CdKSb (P4/nmm), (001) in-plane biaxial strain of -1% by LDA → volume 29.1 Å³/atom
YCa₂KO₄ (Fmm2) by r2SCAN → volume 14.7 Å³/atom
WNH₃O₃ (P1) by r²SCAN+rVV10 → volume 9.7 Å³/atom
CaTi3Bi4 (Fmmm) by r2SCAN → volume 24.4 Å³/atom
AlCu₂Pt (Fm3̄m) by r2SCAN → volume 13.1 Å³/atom
Cr₅KTe₄Se₄ (C2/m) by r2SCAN → volume 24.9 Å³/atom
cubic PbBaO₃ by MACE-MPA-0 (machine-learned potential) → volume 16.5 Å³/atom [measured: PbBaO3 (C2/m): volume = 15.47 Å³/atom (diffraction)]
YGaN2 (P3m1), -3% biaxial strain in the (0001) plane by PBEsol → volume 14.2 Å³/atom